Calculated properties

1. Co3Nb, slab model of the (0001) surface, ≈14 Å thick, Co → Rh substitution at the outermost Co sites: DFT (r2SCAN) theoretical band gap 0.00 eV
2. monoclinic Br8CeFe2 (space group C2/m): hybrid DFT (HSE06) theoretical band gap 0.52 eV
3. trigonal CrNbO6Ti (space group P3): DFT (r2SCAN) theoretical band gap 1.88 eV
4. alpha-bismuth triborate (space group C2): hybrid DFT (HSE06) theoretical band gap 5.42 eV; vs lab value: band gap 4.55 eV (single crystal)
5. NdH2Br (space group R-3m): an optimally tuned hybrid (remark: 4f levels left out) theoretical band gap 3.08 eV
6. orthorhombic ClO3PbV (space group Pnma): r²SCANh theoretical band gap 3.16 eV; vs lab value: band gap 2.25 eV (powder, diffuse reflectance)
7. BaSrCu3O5 (space group Amm2): hybrid DFT (HSE06) theoretical band gap 0.00 eV
8. (010) orthorhombic MgSnSr surface (space group Pnma), 9.7 Å thick layer: HSEsol theoretical band gap 0.39 eV
9. tetragonal As4GaIn2Sb (space group I-42m), at the lattice parameters of In2GaAlAs4: HISS+SOC theoretical band gap 0.00 eV
10. tetragonal Cd4MgSe5 (space group I-4): B3LYP theoretical band gap 2.14 eV
11. Sn0.619Si0.381O2 (space group P42/mnm), substitutionally disordered alloy: hybrid DFT (HSE06) theoretical band gap 3.52 eV
12. rhombohedral O11Ta2W2 (space group R-3m): GW (G0W0@r²SCAN) theoretical band gap 4.83 eV